First-principles data

Task: estimate the DFT-PBEsol result for neutral Ti on the Nb site (Ti_Nb) in titanium niobium gallium carbide TiNbGaC [P-6m2, No. 187] (vs. pure elements, 32 atoms/cell).
Answer: energy of formation -0.38 eV

Q: What does DFT (r2SCAN) give for the magnesium tungsten oxide Mg2WO5 [Cmcm, No. 63]?
A: The dimensionless Fröhlich coupling strength for electrons is 5.19, the polaron binding energy for electrons is 297 meV, the Fröhlich polaron coupling constant for holes is 6.04 and the ⟨ħω_LO⟩ is 53 meV.

Q: What does DFT (r2SCAN) give for LaTeO4F [C2/m]?
A: The distance to the convex hull is 114 meV atom⁻¹, the cohesive energy Ec is 4.91 eV/atom, the mass density is 4.46 g/cm3 and the energy of formation including the spin-orbit interaction is -2.266 eV/atom.

Q: What does DFT (r2SCAN) give for the titanium platinum nitride Ti3PtN [Cmcm, No. 63]?
A: The ΔHf is -1.32 eV/atom.

Task: estimate the hybrid DFT (HSE06) result for MoSi2(001)/Si(110) contact with As dopant atoms on interfacial Si sites (1.59×10¹⁴ atoms/cm²) (remark: a nearly equal site gives another shift; an idealized interface; the same calculation in r2SCAN failed its lab check).
Answer: ΦBn 0.32 eV and p-type Schottky barrier height 0.83 eV

Q: What does DFT (r2SCAN) give for CaTiIr2 intermetallic [P4/mmm, No. 123]?
A: The ħω_p (intraband, unscreened) is 5.41 eV, the smallest principal value of unscreened ħω_p is 5.14 eV, the lowest volume plasmon energy Ep is 11.29 eV, the total solar absorptance of an opaque surface is 43 %, the visible light transmittance of a 10 nm film is 23 % and the energy width ΔE of the hyperbolic window is 0.00 eV.

Experiment gives Sr2CaIrO6 (P21/c) an ordered moment of 1.33 μB (powder, for Ir, neutron diffraction).
Q: What does DFT (r2SCAN) give for the strontium calcium iridium oxide Sr2CaIrO6 [P2_1/c, No. 14]?
A: The largest magnetic moment from the spin density integrated over an atomic sphere is 1.17 Bohr magnetons, the average spin splitting within 1 eV below the valence band maximum is 0.016 eV, the average spin splitting in the lowest 1 eV of unoccupied states is 0.011 eV and the stabilization energy of the best altermagnetic state over the best competing magnetic state is 0.2 meV per magnetic atom.

Task: estimate the DFT (r2SCAN) result for a (0 1 0)-oriented surface of hafnium molybdenum oxide HfMo2O6 [P2_1/c, No. 14].
Answer: workfunction 4.68 eV